orthorhombic ordered Cd0.5Mg0.5Se in Pmc2_1 was studied in HSE12s, where its lowest optical phonon at the zone centre (negative if imaginary) equals 38.58 cm⁻¹.
monoclinic SnBrI3 in P2_1 was studied in PET-OMAD-S+D3(BJ) (machine-learned potential), where its lowest optical phonon at the zone centre (negative if imaginary) equals 19.73 cm⁻¹.
Within r2SCAN, Cd2Hg2ZnS5 in R3m is found to have a lowest optical phonon at the zone centre (negative if imaginary) of 18.99 cm⁻¹, a mean lattice thermal conductivity at 300 K of 1.129 W/(m K), a lattice thermal conductivity across the c axis at 300 K of 1.386 W/(m K) and a mean lattice thermal conductivity at 300 K with a single isotope of each element of 1.140 W/(m K).
Within r2SCAN, Cu5Si in Cmmm is found to have a lowest optical phonon at the zone centre (negative if imaginary) of 143.7 cm⁻¹.
Zr3PtPd2Al3 in P-62m was studied in PET-OMat-S (machine-learned potential) (remark: doubtful: it relaxed to a cell whose proportions differ from the given one's by over 8%), where its lowest optical phonon at the zone centre (negative if imaginary) equals 94.90 cm⁻¹.
Within PET-OMat-S (machine-learned potential), orthorhombic B5NAs4 in Imm2 is found to have a lowest optical phonon at the zone centre (negative if imaginary) of -334.6 cm⁻¹.
tetragonal ordered TaNbGe0.5Si0.5 in P4mm was studied in PET-OMat-S (machine-learned potential), where its lowest optical phonon at the zone centre (negative if imaginary) equals 72.55 cm⁻¹.
orthorhombic SnInCu2 in Pmc2_1 was studied in PBEsol, where its lowest optical phonon at the zone centre (negative if imaginary) equals 58.32 cm⁻¹.
Within rVV10, CuSeO3 in P-1 (remark: not the ground state) is found to have a lowest optical phonon at the zone centre (negative if imaginary) of 83.28 cm⁻¹.
Within MACE-MPA-0 (machine-learned potential), Ti4Al3 in P6/mmm (+3% shear strain between [1-100] and [0001]) is found to have a lowest optical phonon at the zone centre (negative if imaginary) of 103.7 cm⁻¹.
rutile GeO2 (+1.8% shear deformation between [001] and [100]) was studied in r2SCAN (remark: doubtful: the cell may not be fully relaxed), where its lowest optical phonon at the zone centre (negative if imaginary) equals 166.6 cm⁻¹ and its mean electronic relative permittivity equals 4.010. As measured, unstrained GeO2 (P42/mnm) has an electronic permittivity of 4.4 (along c).
Within r2SCAN+D3(BJ)-ATM, trigonal Nb2ScK3O8 in P-3m1 (lattice fixed to that of K3LuNb2O8) is found to have a lowest optical phonon at the zone centre (negative if imaginary) of 18.48 cm⁻¹, a mean electronic relative permittivity of 3.189, a long-wavelength refractive index (mean over directions) of 1.786 and a birefringence (extraordinary less ordinary index) of 0.009.
trigonal Pb2CuNi in P-3m1 was studied in PBEsol, where its lowest optical phonon at the zone centre (negative if imaginary) equals 90.47 cm⁻¹.
rhombohedral ordered Si0.5Ge0.25Sn0.25 in R-3m was studied in r2SCAN, where its lowest optical phonon at the zone centre (negative if imaginary) equals 55.23 cm⁻¹.
tetragonal KHI2 in I4/mcm (+1.5% (001) biaxial strain) was studied in HSE06, where its lowest optical phonon at the zone centre (negative if imaginary) equals 24.87 cm⁻¹.
Within r2SCAN, monoclinic ordered Cs1.5K0.5AgP in Pm is found to have a lowest optical phonon at the zone centre (negative if imaginary) of 42.91 cm⁻¹.